[r2SCAN+U shifted to the HSE06 gap] VBa2RbF8 [P2/m]: long-wavelength refractive index = 1.49, ε∞ = 2.23, index of refraction at 589 nm = 1.50, Δn(λ → ∞) = 0.035, Δn(589 nm) = 0.036, constringence = 82
[r2SCAN shifted to the HSE06 gap] Ga3LaCaO7 [Cmm2]: long-wavelength refractive index = 1.81, ε∞ = 3.28, index of refraction at 589 nm = 1.84, Δn(λ → ∞) = 0.048, Δn(589 nm) = 0.050, constringence = 42
[r2SCAN shifted to the HSE06 gap] InAgFr2F6 [Fm-3m]: long-wavelength refractive index = 1.61, ε∞ = 2.58, index of refraction at 589 nm = 1.62, constringence = 63, direct optical absorption onset E_onset at 1 μm⁻¹ = 5.21 eV, theoretical offset of the absorption onset above the band gap = 1.10 eV
[r2SCAN shifted to the HSE06 gap] Na2Er2O(BO3)2 [P21/c]: long-wavelength refractive index = 1.73, ε∞ = 3.00, index of refraction at 589 nm = 1.75, Δn(λ → ∞) = 0.028, Δn(589 nm) = 0.029, constringence = 60
[r2SCAN shifted to the HSE06 gap] Cs3SiF7 [P4/mbm]: long-wavelength refractive index = 1.48, ε∞ = 2.20, index of refraction at 589 nm = 1.49, Δn(λ → ∞) = 0.001, Δn(589 nm) = 0.001, constringence = 95
[r2SCAN shifted to the HSE06 gap] Nd2H2SeS [P-3m1]: long-wavelength refractive index = 2.66, ε∞ = 7.07, index of refraction at 589 nm = 2.84, Δn(λ → ∞) = 0.090, Δn(589 nm) = 0.136, constringence = 10
[r2SCAN shifted to the HSE06 gap] LiBaAgSiS4 [I-4]: long-wavelength refractive index = 2.21, ε∞ = 4.89, index of refraction at 589 nm = 2.30, Δn(λ → ∞) = 0.063, Δn(589 nm) = 0.073, constringence = 20
[r2SCAN shifted to the HSE06 gap] TlSc(SO4)2 [P-3m1]: long-wavelength refractive index = 1.66, ε∞ = 2.74, index of refraction at 589 nm = 1.68, Δn(λ → ∞) = 0.010, Δn(589 nm) = 0.010, constringence = 49
[r2SCAN+rVV10 shifted to the HSE06 gap] Nb2SiS10 [P2_12_12]: long-wavelength refractive index = 2.67, ε∞ = 7.12, index of refraction at 589 nm = 2.59, Δn(λ → ∞) = 0.459, Δn(589 nm) = 0.351, direct optical absorption onset E_onset at 1 μm⁻¹ = 1.18 eV
[r2SCAN shifted to the HSE06 gap + spin-orbit coupling] PbFr2F4 [I4/mmm]: long-wavelength refractive index = 1.68, ε∞ = 2.83, index of refraction at 589 nm = 1.72, Δn(λ → ∞) = 0.011, Δn(589 nm) = 0.020, constringence = 26
[r2SCAN shifted to the HSE06 gap] NpIn2Ca3N6 [C2/m]: long-wavelength refractive index = 2.63, ε∞ = 6.89, index of refraction at 589 nm = 2.84, Δn(λ → ∞) = 0.140, Δn(589 nm) = 0.213, constringence = 7.6
[r2SCAN shifted to the HSE06 gap] Na2MoO6Se [P2_13]: long-wavelength refractive index = 1.87, ε∞ = 3.50, index of refraction at 589 nm = 1.92, constringence = 26, direct optical absorption onset E_onset at 1 μm⁻¹ = 5.11 eV, theoretical offset of the absorption onset above the band gap = 0.02 eV
[r2SCAN+rVV10 shifted to the HSE06 gap] Sn2LiKCl6 [P1]: long-wavelength refractive index = 1.85, ε∞ = 3.44, index of refraction at 589 nm = 1.91, Δn(λ → ∞) = 0.029, Δn(589 nm) = 0.036, constringence = 21
[r2SCAN+rVV10 shifted to the HSE06 gap] C16H16Cl2N4O6 [P-1]: long-wavelength refractive index = 1.77, ε∞ = 3.12, index of refraction at 589 nm = 1.83, Δn(λ → ∞) = 0.380, Δn(589 nm) = 0.440, constringence = 17
[r2SCAN shifted to the HSE06 gap + spin-orbit coupling] BiRbSeS [R3m]: long-wavelength refractive index = 2.97, ε∞ = 8.80, index of refraction at 589 nm = 3.81, Δn(λ → ∞) = 0.355, Δn(589 nm) = 0.907, direct optical absorption onset E_onset at 1 μm⁻¹ = 1.76 eV
[r2SCAN+rVV10 shifted to the HSE06 gap] NaAcTe2 [R-3m]: long-wavelength refractive index = 2.47, ε∞ = 6.10, index of refraction at 589 nm = 2.71, Δn(λ → ∞) = 0.094, Δn(589 nm) = 0.128, direct optical absorption onset E_onset at 1 μm⁻¹ = 2.93 eV
[r2SCAN+rVV10 shifted to the HSE06 gap] AlLaTe3 [C2/m]: long-wavelength refractive index = 2.95, ε∞ = 8.72, index of refraction at 589 nm = 3.48, Δn(λ → ∞) = 0.128, Δn(589 nm) = 0.184, direct optical absorption onset E_onset at 1 μm⁻¹ = 2.01 eV
[r2SCAN+U shifted to the HSE06 gap] Mn3FeCr2P6O24 [P1]: long-wavelength refractive index = 1.85, ε∞ = 3.44, index of refraction at 589 nm = 1.92, Δn(λ → ∞) = 0.074, Δn(589 nm) = 0.090, constringence = 13
[r2SCAN+rVV10 shifted to the HSE06 gap] BeRbBr3 [C2/m]: long-wavelength refractive index = 1.75, ε∞ = 3.05, index of refraction at 589 nm = 1.77, Δn(λ → ∞) = 0.026, Δn(589 nm) = 0.028, constringence = 41
[r2SCAN+rVV10 shifted to the HSE06 gap] α-tin(II) selenide: long-wavelength refractive index = 3.84, ε∞ = 14.8, index of refraction at 589 nm = 5.10, Δn(λ → ∞) = 0.190, Δn(589 nm) = 0.694, direct optical absorption onset E_onset at 1 μm⁻¹ = 1.41 eV [measured: refractive index = 3.9 (orthorhombic distorted rock salt, 300 K), electronic permittivity = 18 (single crystal, along b, 295 K, far-infrared reflectance)]
[r2SCAN+rVV10 shifted to the HSE06 gap] Al2NaCsBr8 [R-3]: long-wavelength refractive index = 1.75, ε∞ = 3.05, index of refraction at 589 nm = 1.78, Δn(λ → ∞) = 0.006, Δn(589 nm) = 0.007, constringence = 38
[r2SCAN shifted to the HSE06 gap] SrHg2F8 [I422]: long-wavelength refractive index = 1.72, ε∞ = 2.95, index of refraction at 589 nm = 1.83, Δn(λ → ∞) = 0.103, Δn(589 nm) = 0.177, direct optical absorption onset E_onset at 1 μm⁻¹ = 2.37 eV
[r2SCAN+U shifted to the HSE06 gap] NiZn2Tl3F9 [P-3m1]: long-wavelength refractive index = 1.83, ε∞ = 3.33, index of refraction at 589 nm = 1.86, Δn(λ → ∞) = 0.000, Δn(589 nm) = 0.001, constringence = 34
[r2SCAN+rVV10 shifted to the HSE06 gap] SnInSmBr6 [P312]: long-wavelength refractive index = 2.10, ε∞ = 4.42, index of refraction at 589 nm = 2.22, Δn(λ → ∞) = 0.050, Δn(589 nm) = 0.060, constringence = 12
[r2SCAN shifted to the HSE06 gap] Cs2LiNp3O12 [R-3m]: long-wavelength refractive index = 2.09, ε∞ = 4.36, index of refraction at 589 nm = 2.20, Δn(λ → ∞) = 0.133, Δn(589 nm) = 0.229, direct optical absorption onset E_onset at 1 μm⁻¹ = 3.24 eV
[r2SCAN+rVV10 shifted to the HSE06 gap] ThAgTlCl6 [P-31c]: long-wavelength refractive index = 1.79, ε∞ = 3.22, index of refraction at 589 nm = 1.83, Δn(λ → ∞) = 0.004, Δn(589 nm) = 0.004, constringence = 33
[r2SCAN shifted to the HSE06 gap] CoK2FrO2 [I4/mmm]: long-wavelength refractive index = 1.97, ε∞ = 3.87, index of refraction at 589 nm = 2.11, Δn(λ → ∞) = 0.181, Δn(589 nm) = 0.329, direct optical absorption onset E_onset at 1 μm⁻¹ = 2.49 eV
[r2SCAN+rVV10 shifted to the HSE06 gap] Sr6Si2NH [P21/c]: long-wavelength refractive index = 3.22, ε∞ = 10.4, index of refraction at 589 nm = 4.14, Δn(λ → ∞) = 0.061, Δn(589 nm) = 0.132, direct optical absorption onset E_onset at 1 μm⁻¹ = 1.32 eV
[r2SCAN+rVV10 shifted to the HSE06 gap] RhRb2Cl4F2 [C2/m]: long-wavelength refractive index = 1.87, ε∞ = 3.51, index of refraction at 589 nm = 1.60, Δn(λ → ∞) = 0.172, Δn(589 nm) = 0.581, direct optical absorption onset E_onset at 1 μm⁻¹ = 1.84 eV
[r2SCAN shifted to the HSE06 gap + spin-orbit coupling] MgCs2I3Br [Immm]: long-wavelength refractive index = 1.84, ε∞ = 3.40, index of refraction at 589 nm = 1.89, Δn(λ → ∞) = 0.036, Δn(589 nm) = 0.045, constringence = 24
[r2SCAN+rVV10 shifted to the HSE06 gap] BeKCl3 [C2/m]: long-wavelength refractive index = 1.65, ε∞ = 2.73, index of refraction at 589 nm = 1.67, Δn(λ → ∞) = 0.021, Δn(589 nm) = 0.022, constringence = 55
[r2SCAN shifted to the HSE06 gap + spin-orbit coupling] BiNaRb2Br6 [P2_1/c]: long-wavelength refractive index = 1.95, ε∞ = 3.82, index of refraction at 589 nm = 2.07, Δn(λ → ∞) = 0.009, Δn(589 nm) = 0.007, constringence = 9.4